Benchmark for rock-salt EuTe

### C44
| source | value | notes |
|---|---|---|
| measured | 16.3 GPa | single crystal, 77.6 K, ultrasonic velocities |
| r2SCAN+D3 | 17.2 GPa | calculated |
| B3LYP | 16.8 GPa | calculated |
| PBEsol | 15.9 GPa | calculated |
| PBE | 15.47 GPa | calculated |
| r2SCAN | 17.2 GPa | calculated |
| MACE-MPA-0 (machine-learned potential) | 16.68 GPa | calculated |
| rev-vdW-DF2 | 15.6 GPa | calculated |
| LDA | 17 GPa | calculated |
| HSE06 | 16.2 GPa | calculated |
| PBE0 | 16.2 GPa | calculated |
| HSE06+D3 | 16.1 GPa | calculated |
| revPBE | 15.2 GPa | calculated |
| RPBE | 15.1 GPa | calculated |
| optB86b-vdW | 15.5 GPa | calculated |

### C12
| source | value | notes |
|---|---|---|
| measured | 6.7 GPa | single crystal, 77.6 K, ultrasonic velocities |
| PBE0 | 9.4 GPa | calculated |
| LDA | 3.5 GPa | calculated |
| r2SCAN | 5.9 GPa | calculated |
| PBE | 5.31 GPa | calculated |
| PBEsol | 3.8 GPa | calculated |
| r2SCAN+rVV10 | 4.9 GPa | calculated |
| AM05 | 3.7 GPa | calculated |
| revPBE | 5.8 GPa | calculated |
| HSE06 | 9.2 GPa | calculated |
| rVV10 | 6.3 GPa | calculated |
| PBE+D3 | 2.2 GPa | calculated |
| B3LYP | 10.8 GPa | calculated |
| vdW-DF3-opt2 | 3.6 GPa | calculated |
| r2SCAN+D3 | 4.7 GPa | calculated |

### Band gap
| source | value | notes |
|---|---|---|
| measured | 2.0 eV | - |
| measured | 2.06 eV | optical gap, 1.7 K, 4f-5d edge, optical spectroscopy |
| PBE | 0.00 eV | calculated |
| r2SCAN+D3 | 0.00 eV | calculated |
| r2SCAN, corrected for spin-orbit coupling | 0.00 eV | calculated |
| BEEF-vdW | 0.00 eV | calculated |
| optB86b-vdW | 0.00 eV | calculated |
| mBJ, on the r2SCAN+rVV10 structure | 0.00 eV | calculated |
| HSE06 | 0.75 eV | calculated |
| r2SCAN+rVV10, corrected for spin-orbit coupling | 0.00 eV | calculated |
| LDA | 0.00 eV | calculated |
| PBEsol | 0.00 eV | calculated |
| optB88-vdW | 0.00 eV | calculated |
| PBE0 | 2.19 eV | calculated |
| r2SCAN | 0.00 eV | calculated |
| revPBE | 0.00 eV | calculated |

### Static dielectric constant
| source | value | notes |
|---|---|---|
| measured | 8.23 | - |
| measured | 6.9 | - |
| HSEsol | 12 | calculated |
| HSE06+D3 | 11.7 | calculated |
| B3LYP | 13.1 | calculated |

### Debye temperature
| source | value | notes |
|---|---|---|
| measured | 140 K | calorimetric, specific heat |
| measured | 189 K | NaCl type, from elastic constants |
| measured | 134 K | NaCl type, diffraction, from X-ray Debye-Waller factors |
| vdW-DF2 | 181 K | calculated |
| BLYP | 180 K | calculated |
| PBEsol | 191 K | calculated |
| rVV10 | 187 K | calculated |
| PBE | 184 K | calculated |
| revPBE | 179 K | calculated |
| LAK | 190 K | calculated |
| LDA | 198 K | calculated |
| vdW-DF3-opt2 | 190 K | calculated |
| HSE06 | 189 K | calculated |
| PBE0 | 189 K | calculated |
| RPBE | 177 K | calculated |
| r2SCAN | 192 K | calculated |
| HSE06+D3 | 200 K | calculated |

### Electronic dielectric constant
| source | value | notes |
|---|---|---|
| measured | 5.92 | - |
| measured | 5.75 | - |
| r2SCAN with independent particles and HSE06's gap, on the HSE06 structure | 6.68 | calculated |
| HSE06+D3 | 7.13 | calculated |
| B3LYP | 5.98 | calculated |
| HSEsol | 6.74 | calculated |

### C11
| source | value | notes |
|---|---|---|
| measured | 93.6 GPa | 77.6 K |
| LDA | 125 GPa | calculated |
| r2SCANh | 90.9 GPa | calculated |
| PBE | 89.3 GPa | calculated |
| BEEF-vdW | 76.6 GPa | calculated |
| r2SCAN+D3 | 102 GPa | calculated |
| PBE0 | 85.7 GPa | calculated |
| PBE+D3 | 109 GPa | calculated |
| optB86b-vdW | 106 GPa | calculated |
| PBEsol | 109 GPa | calculated |
| r2SCAN | 93.7 GPa | calculated |
| r2SCAN+rVV10 | 103 GPa | calculated |
| HSEsol | 95.5 GPa | calculated |
| HSE06 | 85 GPa | calculated |
| vdW-DF3-opt2 | 107 GPa | calculated |

### Lattice constant a
| source | value | notes |
|---|---|---|
| measured | 6.61 Å | - |
| measured | 6.6 Å | NaCl type, 298 K |
| rVV10 | 6.536 Å | calculated |
| vdW-DF-cx | 6.415 Å | calculated |
| PBE0 | 6.634 Å | calculated |
| PBE | 6.522 Å | calculated |
| r2SCAN+rVV10 | 6.507 Å | calculated |
| PBE+D3 | 6.421 Å | calculated |
| r2SCAN | 6.547 Å | calculated |
| B3LYP | 6.737 Å | calculated |
| revPBE | 6.625 Å | calculated |
| HSE06 | 6.634 Å | calculated |
| LDA | 6.301 Å | calculated |
| LAK | 6.674 Å | calculated |
| PBEsol | 6.375 Å | calculated |
| optB86b-vdW | 6.455 Å | calculated |

### TO phonon
| source | value | notes |
|---|---|---|
| measured | 102.3 cm⁻¹ | IR measurements |
| measured | 111.7 cm⁻¹ | 2 K, IR measurements |
| vdW-DF-cx | 123 cm⁻¹ | calculated |
| LDA | 131 cm⁻¹ | calculated |
| revPBE | 101 cm⁻¹ | calculated |
| r2SCAN | 110 cm⁻¹ | calculated |
| BEEF-vdW | 97.9 cm⁻¹ | calculated |
| r2SCAN0 | 104 cm⁻¹ | calculated |
| HSE06 | 101 cm⁻¹ | calculated |
| AM05 | 120 cm⁻¹ | calculated |
| PBE0 | 101 cm⁻¹ | calculated |
| PBE | 109 cm⁻¹ | calculated |
| PBEsol | 123 cm⁻¹ | calculated |
| vdW-DF2 | 96.1 cm⁻¹ | calculated |
| optB88-vdW | 115 cm⁻¹ | calculated |
| r2SCANh | 105 cm⁻¹ | calculated |

### Volume
| source | value | notes |
|---|---|---|
| measured | 35.68 Å³/atom | diffraction |
| HSEsol | 35 Å³/atom | calculated |
| vdW-DF2 | 38.27 Å³/atom | calculated |
| PBEsol, at 300 K with vibrations, on the crystal relaxed again in that | 33.08 Å³/atom | calculated |
| HSE06 | 36.49 Å³/atom | calculated |
| r2SCAN | 35.07 Å³/atom | calculated |
| PBEsol | 32.39 Å³/atom | calculated |
| revPBE | 36.35 Å³/atom | calculated |
| PBE0 | 36.49 Å³/atom | calculated |
| LDA | 31.27 Å³/atom | calculated |
| AM05 | 32.85 Å³/atom | calculated |
| revPBE+D3 | 32.78 Å³/atom | calculated |
| PBE | 34.94 Å³/atom | calculated |
| PBE+D3 | 33.09 Å³/atom | calculated |
| r2SCAN+rVV10, at 300 K with vibrations | 34.92 Å³/atom | calculated |